Simulation summary

Task: estimate the MACE-MPA-0 (machine-learned potential) result for InGa3NP2As (Pmm2) (-1.5% biaxial strain in the (001) plane).
Answer: wavenumber of the lowest-lying optical phonon at the Brillouin zone centre (negative if imaginary) 67.26 1/cm

Task: estimate the r2SCAN meta-GGA result for the 121Sb Mössbauer spectrum of AgRuSbO6 (C2/c).
Answer: isomeric shift of Sb referred to InSb 6.96 mm/s, Sb Mössbauer quadrupole coupling constant e²qQ -2.37 mm/s, electric field gradient (EFG) V_zz at antimony nuclei 5.40 ×10²¹ V/m² and EFG asymmetry parameter η at the Sb site 0.31

Q: What does r2SCAN meta-GGA give for AsBa3GeO5Sc2V2 (I4mm)?
A: The maximum atomic magnetic moment μ_max is 1.57 μB, the saturation magnetization is 0.00 T and the abs(P(E_F)) is 0.00 %.

Task: estimate the r2SCAN meta-GGA result for Cr3Rh (Pm-3n).
Answer: CIELAB lightness 81, CIELAB a* 0.00, yellowness (b*) 0.00 and CIELAB chroma 0.00

Task: estimate the r2SCAN meta-GGA result for Cd2CuGaTe4 (I-42m) (remark: signs depend on the cell's orientation).
Answer: SHG coefficient d14 119 pm/V

Q: What does HSE06 hybrid DFT give for CuHfLiS2Se (Cmcm)?
A: The calculated E_g^dir is 1.06 eV, the calculated band gap with SOC is 1.05 eV and the calculated direct gap E_g,dir with spin-orbit coupling included is 1.05 eV.

Q: What does r2SCAN meta-GGA give for the (111) surface of Au4MnSc (P4/mmm)?
A: The E_surf is 1.20 J/m2.

Q: What does r²SCAN with HSE06 band edges give for Ni on Ga's site in Bi25GaO39 (P1) (in the growth that favours it most)?
A: The charge-state 0 formation energy (E_F at the VB maximum) is 0.94 eV, the charge-state -1 formation energy (E_F at the VB maximum) is 2.86 eV and the charge-state -2 formation energy (E_F at the VB maximum) is 6.21 eV.

Task: estimate the r²SCAN+rVV10 result for AgLa2ScTe5 (Cmc21).
Answer: electron effective mass along the a axis 0.43 m₀, electron effective mass along c 0.79 m₀ and effective electron mass in the b direction 2.4 m₀

Q: What does HSE06 hybrid DFT give for a 2D slab of Ge2S3Te (-1.6% biaxial strain in its plane)?
A: The calculated band gap E_g is 0.00 eV.

Task: estimate the r²SCAN+SOC result for I4LiNaTl2 (P2/m).
Answer: spin splitting of the valence band 0.00 meV, k-linear spin-splitting coefficient of the valence band 0.00 eV Å, spin splitting of the conduction band 0.00 meV and conduction-band spin-splitting coefficient α 0.00 eV Å

Q: What does r²SCAN+rVV10 give for C9H14BrNO (Cc)?
A: The NN C–H separation is 1.09 Å, the NN O–N separation is 1.28 Å, the NN C–N separation is 1.30 Å and the NN C–Br separation is 1.97 Å.

Task: estimate the r2SCAN meta-GGA result for AgAuBaF6 (C2) (+2.25% shear strain between [001] and [010]).
Answer: calculated E_g^dir 0.853 eV

Q: What does r²SCAN+U give for Ga2NiO4 (R3m)?
A: The Néel temperature is 39 K, the T_MFA is 69 K, the asymptotic Curie temperature is -90 K, the magnon bandwidth is 19 meV and the maximum magnon velocity v_max is 5.1 km s⁻¹.

Task: estimate the r²SCAN+SOC result for holes in H5O8P2Tl (C2/c) (remark: The holes are so heavy that they may hop rather than move in bands, which the calculation assumes).
Answer: S at carrier concentration 1e+18 cm⁻³ and T = 300 K 694 uV/K, S at carrier concentration 1e+19 cm⁻³ and T = 300 K 496 uV/K, S at carrier concentration 1e+20 cm⁻³ and T = 300 K 302 uV/K and S at carrier concentration 1e+21 cm⁻³ and T = 300 K 137 uV/K

Q: What does r²SCAN+rVV10 give for melt-quenched amorphous 37.9Ta2O5–26.2BaO–20.7GeO2–15.2SiO2 (mol%) (remark: a learned potential made the glass; this method failed its lab check; its conductivities tend to be low)?
A: The AF thermal conductivity at 600 K is 0.615 W m-1 K-1.

Q: What does r²SCAN+rVV10 give for BaCuLaS2Te (Cmcm)?
A: The valence-band separation E_v1 − E_v2 is 0.13 eV.

Q: What does r²SCAN with HSE06's shift give for amorphous Si66Ge24Ca10 oxide (remark: a learned potential made the glass)?
A: The calculated optical gap E_opt from Tauc extrapolation is 5.57 eV and the n at 633 nm is 1.538.

Task: estimate the PBE0 result for AsBi2PSe8 (P1).
Answer: calculated band gap E_g 1.54 eV

Task: estimate the r²SCAN+rVV10 result for ScOCl (Pmmn) (at 300 K).
Answer: lattice thermal conductivity 8.7 W m-1 K-1, isotopically pure lattice thermal conductivity 8.8 W m-1 K-1, phonon thermal conductivity for a grain size of 100 nm 6.3 W m-1 K-1, phonon thermal diffusivity 4.7 mm²/s, C_V 1.85 MJ/(m³ K) and heat-capacity-weighted anharmonic linewidth (% of frequency) 2.1

Task: estimate the r²SCAN+rVV10 result for As3SbSe2Y6 (C2/m).
Answer: calculated band gap E_g 0.00 eV

Q: What does HSE06 hybrid DFT give for AgK2LiO4Th (Cm)?
A: The volume per atom is 16.9 Å³/atom.

Q: What does PET-OMat-S (machine-learned potential) give for CoSc2 (I4/mcm)?
A: The wavenumber of the lowest-lying optical phonon at the Brillouin zone centre (negative if imaginary) is 88.63 1/cm.

Task: estimate the r²SCAN+U result for CrP2O7 (P-1).
Answer: maximum atomic magnetic moment μ_max 1.74 μB, saturation magnetization 0.18 T and ferromagnetic stabilization energy relative to the lowest competing magnetic order 10 meV per magnetic atom

Task: estimate the HSE06 hybrid DFT result for SSe4Zn5 (R3m).
Answer: calculated E_g^dir 2.37 eV, calculated band gap with SOC 2.23 eV, ρ_calc 4.97 g/cc and energy above the lowest-energy combination of other phases 8 meV per atom
In experiments on ZnS0.2Se0.8 (P63mc), the band gap is 2.84 eV (nanostructure, UV-vis absorption edge).

Q: What does r2SCAN meta-GGA give for Ca2IrPtSn4 (Amm2)?
A: The imaginary part of the interband dielectric function at 3 eV is 14 and the imaginary part of the interband dielectric function at 5 eV is 7.9.

Task: estimate the r2SCAN meta-GGA result for Co3Al (Cmcm).
Answer: C44 62.2 GPa, C55 148 GPa and C66 152 GPa

Task: estimate the r2SCAN meta-GGA result for YFe2Ge2 (I4/mmm) (remark: without LO-TO splitting).
Answer: highest phonon wavenumber at q = 0 (without LO–TO splitting) 258 1/cm

Q: What does r2SCAN meta-GGA give for CaCu2Ge2 (I4/mmm)?
A: The u_rms of Ca along c at 298 K is 0.100 Å, the r.m.s. amplitude of thermal vibration of Ca transverse to the c-axis at T = 298 K is 0.086 Å, the u_rms of Cu along c at 298 K is 0.093 Å, the r.m.s. amplitude of thermal vibration of Cu transverse to the c-axis at T = 298 K is 0.108 Å, the u_rms of Ge along c at 298 K is 0.089 Å and the r.m.s. amplitude of thermal vibration of Ge transverse to the c-axis at T = 298 K is 0.089 Å.

Q: What does LAK give for V3W5 (Cmmm) (remark: doubtful: it includes the strain energy of another functional's geometry)?
A: The E_form is -0.06 eV per atom.

Task: estimate the r2SCAN meta-GGA result for Co2ErSi2 (I4/mmm).
Answer: imaginary part of the interband dielectric function at 0.5 eV 46, imaginary part of the interband dielectric function at 0.75 eV 47, imaginary part of the interband dielectric function at 1 eV 29, imaginary part of the interband dielectric function at 1.25 eV 23, imaginary part of the interband dielectric function at 1.5 eV 18 and imaginary part of the interband dielectric function at 2 eV 14

Task: estimate the r2SCAN meta-GGA result for Cu2Se3Si (Cc).
Answer: volume per atom 20.7 Å³/atom